Computed values

Cu2Cr3TaS8 (space group R-3m), all spins aligned parallel by TM → net magnetic moment μ 0.62 Bohr magnetons per atom
FeNi14Ge (space group Amm2) by r2SCAN → net magnetic moment μ 0.75 Bohr magnetons per atom
GdMgAg2 (space group Fm-3m) by r2SCAN → net magnetic moment μ 0.00 Bohr magnetons per atom
Ba2MnTeO6 (space group P4/mmm), P4/mmm-ordered, unlike-pair fraction 67% by r2SCAN → net magnetic moment μ 0.45 Bohr magnetons per atom
NdInOSe2 (space group P4/nmm) by PBEsol+SOC → net magnetic moment μ 0.58 Bohr magnetons per atom
MnIn2F6 (space group P-1) by r²SCAN+U → net magnetic moment μ 0.00 Bohr magnetons per atom
Fe6GaTl (space group P4/mmm), biaxial ε∥ = -1.5%, (001) plane by LDA → net magnetic moment μ 1.71 Bohr magnetons per atom
Rb2MnI6 (space group Fm-3m) by PBEsol+U+SOC → net magnetic moment μ 0.39 Bohr magnetons per atom
ZrNb2CrC4 (space group R3m), (11-20) surface, 4.7 Å film by r2SCAN → net magnetic moment μ 0.16 Bohr magnetons per atom
Ce2MnIr4As3 (space group P-4m2) by LDA+U (remark: not the ground state) → net magnetic moment μ 0.24 Bohr magnetons per atom
ReNb2S2Se4 (space group P3m1) by PBEsol → net magnetic moment μ 0.08 Bohr magnetons per atom
Sr2Mn2OTe2F2 (space group I4/mmm) by HISS → net magnetic moment μ 0.00 Bohr magnetons per atom
bridgmanite (MgSiO3) (space group Pnma) by r2SCAN → net magnetic moment μ 0.00 Bohr magnetons per atom
Ca2NiRh3Si4 (space group P-4m2) by r2SCAN → net magnetic moment μ 0.00 Bohr magnetons per atom
D022-Mn3Ga (space group I4/mmm), -1% uniaxial strain along [001] by LDA → net magnetic moment μ 0.46 Bohr magnetons per atom [measured: unstrained Mn3Ga (D022, I4/mmm): saturation moment per atom = 0.26 μB]
Tl2PbCrCl6 (space group P-1) by r²SCAN+U+rVV10 → net magnetic moment μ 0.00 Bohr magnetons per atom
ZnAl2SiN4 (space group Pmc21) by r2SCAN → net magnetic moment μ 0.00 Bohr magnetons per atom
Np3O8F2 (space group P-1) by r²SCAN+rVV10 → net magnetic moment μ 0.08 Bohr magnetons per atom
FeNi (space group P-3m1) by r2SCAN → net magnetic moment μ 1.72 Bohr magnetons per atom [measured: Fe0.5Ni0.5 (alloy, Fm-3m): saturation moment per atom = 1.69 μB (experimental value quoted from Swartzendruber et al.)]
Co5Pt (space group P-62m) by r2SCAN → net magnetic moment μ 1.59 Bohr magnetons per atom
Ba2Hf3O8 (space group C2/m) by r2SCAN → net magnetic moment μ 0.00 Bohr magnetons per atom
PaOBr (space group C2/m) by r²SCAN+rVV10 → net magnetic moment μ 0.00 Bohr magnetons per atom
MnGaSn (space group I4mm), biaxial ε∥ = +1.5%, (001) plane by r2SCAN → net magnetic moment μ 0.00 Bohr magnetons per atom
Rb2NiAuO4 (space group Cm) by r²SCAN+U → net magnetic moment μ 0.00 Bohr magnetons per atom